First-principles data

Within r²SCAN+U, Ba2LaFe2O7 [I4/mmm] is found to have a mean Bader basin volume (Ba) of 22.7 Å³, a mean Bader basin volume (La) of 17.3 Å³, a mean Bader basin volume (Fe) of 7.0 Å³ and a mean Bader basin volume (O) of 12.5 Å³.
Sr2LaO3 [I4/mmm] (wavelength: 633, thickness: 10) was studied in DFT (PBEsol), where its redness a* equals 22, its yellowness b* equals -4, its chroma C* equals 22, its share of sunlight that a flat surface absorbs equals 53 %, its transmittance of daylight through a film 10 nm thick equals 90 % and its width of the hyperbolic range of photon energy equals 0.00 eV.
Within HSE06 hybrid DFT, SrYGa [I4/mmm] is found to have a formation energy of -0.40 eV per atom.
YNiTiS5 [P3] was studied in r²SCAN+rVV10, where its volume equals 19.9 Å³ per atom.
Pt3Cu8 [C2/m] was studied in r2SCAN meta-GGA, where its volume equals 12.6 Å³ per atom.
Nd2Cu2O5 [Pbam] was studied in r2SCAN meta-GGA, where its hole mass (along c) equals 0.92 m_e, its hole mass (along a) equals 6.2 m_e and its hole mass (along b) equals 7.4 m_e.
Within r²SCAN+rVV10, Ca2LaCBi [P4/mmm] is found to have a reflectance (450 nm) of 39 %, a reflectance (550 nm) of 37 %, a reflectance (633 nm) of 34 % and a reflectance (650 nm) of 34 %.
Within r2SCAN meta-GGA, V2O5 (vanadium pentoxide) [Pnma] is found to have a volume of 12.9 Å³ per atom. When V2O5 (Pmmn) is measured, the volume is 12.65 Å³/atom (diffraction).
PuTcB2 [Pnma] was studied in r2SCAN meta-GGA, where its electrons per atom (filled shells, B 2p) equals 2.3 and its band centre from the Fermi level (filled shells, B 2p) equals -3.82 eV.
Within r2SCAN meta-GGA, Rb2Ga2O(PO4)2 [P-1] is found to have an energy above hull of 10 meV/atom, a cohesive energy of 4.98 eV/atom and a density of 3.65 g/cm³.
Mn2FeCr3O8 [R-3m] was studied in r²SCAN+U, where its energy above hull equals 3 meV/atom and its density equals 4.91 g/cm³.
Within HSE06 hybrid DFT, a (10-10) surface slab of Sc3RhCu2 (thickness ≈ 8 Å, indexed as {211} in the underlying cubic cell) is found to have a theoretical band gap of 0.00 eV.
Within r2SCAN meta-GGA, LaNi5Ge2 [Immm] is found to have an elastic constant (C44) of 27.8 GPa, an elastic constant (C55) of 74.5 GPa and an elastic constant (C66) of 38.3 GPa.
Within r2SCAN meta-GGA, Mg2Au [P4/nmm] is found to have a net magnetic moment of 0.00 μB per atom.
HfPd4Pt4 [I4/mmm] was studied in r2SCAN meta-GGA, where its mean Bader basin volume (Hf) equals 11.3 Å³, its mean Bader basin volume (Pd) equals 14.9 Å³ and its mean Bader basin volume (Pt) equals 17.1 Å³.
Within r2SCAN meta-GGA, TiNb2B6 [P6/mmm] is found to have a field gradient Vzz (Ti) of 1.70 ×10²¹ V/m², a field gradient's asymmetry (Ti) of 0.00, a quadrupole coupling size (Ti) of 10.2 MHz, a highest NQR line (Ti) of 2.18 MHz, a field gradient Vzz (Nb) of 4.79 ×10²¹ V/m² and a field gradient's asymmetry (Nb) of 0.00.
Ta8Nb2Pd [C2/m] (ε_[010] = +0.8%, uniaxial) was studied in SevenNet-0 (machine-learned potential), where its volume equals 18.0 Å³ per atom.
Within HSE06 hybrid DFT, AlSbSe3 [Cmc21] is found to have an electronic permittivity of 8.13, a refractive index of 2.85, a birefringence of 0.574, a reflectance below the gap of 0.231 and an electronic polarisability of 23.2 Å³ per formula unit.
The (01-16) face of LaO (lanthanum monoxide) [P-3m1] was studied in r²SCAN+rVV10, where its work function equals 2.54 eV.
spinel CdCr2Se4 [Fd-3m] (at 600 K) was studied in r2SCAN meta-GGA, where its frequency below which heat is carried in 100 nm grains (50%) equals 49 cm-1 and its frequency below which heat is carried in 100 nm grains (90%) equals 128 cm-1.
F_O in double perovskite Ba2DySbO6 was studied in r²SCAN with HSE06 band edges, where its emission width at 300 K (hole capture at charge -1) equals 0.77 eV.
Within r2SCAN meta-GGA, the (001) face of NiCu [Pmmn] (Cu-terminated, with Ni beneath) is found to have an outer atoms move out from slab middle (Cu) of -0.04 Å.
Within r2SCAN meta-GGA, the (0001) face of Hf9N4S8 [P-3m1] is found to have a work function of 3.92 eV.
Within HSE06 hybrid DFT, Cr_Ti in glassy Ti–O (33.3 at.% Ti and 66.7 at.% O) (averaged over sites) (remark: this method failed its lab check; a learned potential made the glass) is found to have an effective correlation energy U (charge +1) of 0.45 eV and an effective correlation energy U (charge 0) of 0.30 eV.
Sc6PdIn2 [P-62m] was studied in r2SCAN meta-GGA, where its width of hyperbolic range equals 0.00 eV and its mean interband ε2 from 800 to 2500 nm equals 27.
Ba3IrZn [P21/m] was studied in r²SCAN+rVV10, where its colour CIELAB (L*) equals 72, its colour CIELAB (a*) equals 0.00, its colour CIELAB (b*) equals -2 and its colour CIELAB (C*) equals 2.
Within r2SCAN meta-GGA, La2Mg12In7 [P-3] is found to have a shear modulus of 14.4 GPa, a Young's modulus of 39.1 GPa, a Poisson ratio of 0.36, a density of 4.31 g/cm³, a hydrostatic bulk modulus of 45.4 GPa and a universal anisotropy index of 2.7.
Within SCAN, Ti3Rh2Pt [P4/mmm] (remark: doubtful: it includes the strain energy of another functional's geometry) is found to have a formation energy of -0.97 eV per atom.
F [R-3m] was studied in r²SCAN+D3(BJ), where its lowest optical phonon at the zone centre (negative if imaginary) equals 17.86 cm⁻¹.
Within r²SCAN+U+rVV10, CsLiCoBr4 [P21/m] is found to have an energy above hull of 43 meV/atom and a density of 4.01 g/cm³.
Tb2Cu(SO4)2(OH)4 [P21/c] (for T = 300 K) was studied in r2SCAN meta-GGA, where its lattice thermal conductivity within one 100 nm grain (a) equals 1.9 W/(m K).
Within r2SCAN meta-GGA, Mg2Al3B10 [P6/mmm] is found to have a mean Bader basin volume (Mg) of 4.9 Å³, a mean Bader basin volume (Al) of 4.1 Å³ and a mean Bader basin volume (B) of 11.0 Å³.